DFT results

PtGaF₆ [P1̄]; DFT (r2SCAN); modulus of the Pt atomic spin moment with SO coupling: 0.55 Bohr magnetons
Mg₂Ru₅SiP₂ [P4/mbm]; hybrid DFT (HSE06); calculated electronic band gap: 0.00 eV
YAg₈Zn₄ [I4/mmm]; DFT (r2SCAN); C11: 161 GPa; C12: 72.1 GPa; C13: 71.6 GPa; C33: 146 GPa; C44: 19.3 GPa; C66: 26.5 GPa
Hf6TiIn [P4/mmm]; DFT (r2SCAN); EFG tensor eigenvalue V_zz for Ti: -3.34 ×10²¹ V/m²; asymmetry parameter η of the Ti EFG tensor: 0.00; absolute value of eQV_zz/h at the titanium nucleus: 20.0 MHz; highest nuclear quadrupole resonance frequency of titanium: 4.28 MHz; EFG tensor eigenvalue V_zz for In: 4.56 ×10²¹ V/m²; asymmetry parameter η of the In EFG tensor: 0.00
loellingite FeAs₂, S at the As position, in the growth that favours it most; r2SCAN with HSE06 band edges (remark: further charges may be stable); formation energy at the VBM for charge state +1: -0.35 eV
C₉H₉Cl₂N₃O₃S [P1̄]; r2SCAN+rVV10; E above hull: 284 meV per atom; cohesive energy per atom: 4.70 eV per atom; ρ_calc: 1.75 g cm⁻³
NpSe [Pm-3m]; PBEsol+D3(BJ); Debye temperature Θ_D from the average sound velocity: 259.6 K
HfSn₂PtS₈ [P3m1], +1.2% biaxial strain in the (0001) plane; rev-vdW-DF2; calculated smallest direct gap: 1.365 eV
Ba₂Sn₂S₅ [C2/m]; r2SCAN+rVV10; interband threshold energy E_ib: 0.78 eV; solar energy absorption of an opaque layer: 65 %; energy width ΔE of the hyperbolic window: 0.54 eV; average interband ε₂ between 800 and 2500 nm: 6.6
Bi₃InO₇ [C222₁]; HSE06 with spin–orbit coupling; S (undoped, 300 K): -314 μV/K; S (undoped, 600 K): -106 μV/K; S (undoped, 900 K): -40 μV/K
Th₂H₂TeSe₂ [R3̄m]; r2SCAN+rVV10; E above hull: 32 meV per atom; cohesive energy per atom: 5.05 eV per atom; ρ_calc: 7.71 g cm⁻³; formation energy per atom including spin-orbit coupling: -1.442 eV per atom
MnGeCl4 [C2/m]; r2SCAN+U+rVV10; ΔH_f: -1.21 eV per atom
C₁₂H₁₂Br₂N₂Zn [P1̄]; r2SCAN+rVV10; mean Bader atomic volume of nitrogen: 13.9 Å3; mean Bader atomic volume of hydrogen: 6.6 Å3; mean Bader atomic volume of zinc: 12.6 Å3; mean Bader atomic volume of carbon: 10.5 Å3; mean Bader atomic volume of bromine: 40.0 Å3
amorphous tellurium-oxygen (33.3 at.% Te and 66.7 at.% O), W at the Te position; hybrid DFT (HSE06) (remark: this method missed its lab check; a learned potential made the glass); standard deviation of the vertical +1 → +2 trap level above the valence band edge, taken over sites: 0.11 eV
MgFe₃Al₂Si₂N₈ [P4̄]; DFT (r2SCAN); elastic shear modulus: 99 GPa; Young's modulus of elasticity: 253 GPa
Cu₂Hg₀.₅Mn₀.₅GeS₄ [Pmn2₁], random substitutional alloy; DFT (r2SCAN); alloy formation energy relative to the end members: 1.7 meV per atom; regular solution parameter Ω: 0.055 eV per shared site; net magnetic spin moment μ_spin: 0.00 Bohr magnetons per atom; ρ_calc: 4.86 g cm⁻³; relative volume deviation from Vegard's law: 0.0 %
Mg4PdAg2In [R-3m]; DFT (r2SCAN); N(E_F): 0.28 per eV per atom
wolframite-type ScTaO₄ [P2/c], Zr at the Sc position; r2SCAN with HSE06 band edges; ZPL energy for hole capture by the 0 charge state: 5.07 eV; lattice reorganization energy λ (h⁺ capture, initial q = 0): 0.88 eV; ⟨ħω⟩ (h⁺ capture, initial q = 0): 82 meV; lower bound on the HR factor for hole capture at charge 0: 10.7; classical hole capture barrier (q = 0): 5.00 eV; luminescence peak if a centre of charge 0 captures a hole radiatively: 4.19 eV
TaSe₂ [R3̄m], +0.8% biaxial strain in the (0001) plane; r2SCAN+D3(BJ); calculated electronic band gap: 0.00 eV; vs observed: unstrained TaSe2 (2H, P63/mmc): band gap = 0 eV (a metal, no gap)
Ag₃CuS₂ [R3̄m]; SCAN+rVV10; cell volume per atom: 23.5 Å³/atom; vs observed: Ag3CuS2 (I41/amd): volume = 18.41 Å³/atom (diffraction)
Bi₃ScSe₆ [P2₁/m]; r2SCAN+rVV10 (remark: without LO-TO splitting); highest Γ-point phonon frequency: 218 cm-1
CaCuO2 [Cmmm], neutral Cu vacancy, Cu-rich; DFT (r2SCAN) (remark: Another defect let the crystal relax to a form that is 9 meV per atom lower, so the crystal is unstable at 0 K, and these numbers are for the undistorted form); formation energy: 1.81 eV
Ba3Zr2S7 [P42/mnm]; rev-vdW-DF2; cell volume per atom: 26.5 Å³/atom; vs observed: volume = 26.32 Å³/atom (153 K, diffraction)
TaNiP [P63/mmc]; PET-OMat-S (machine-learned potential); G_Hill: 108.7 GPa; polycrystalline Young's modulus (Hill): 282.1 GPa; stiffness matrix element C11: 392.2 GPa; stiffness matrix element C12: 203.8 GPa; stiffness matrix element C13: 147.0 GPa; stiffness matrix element C33: 329.9 GPa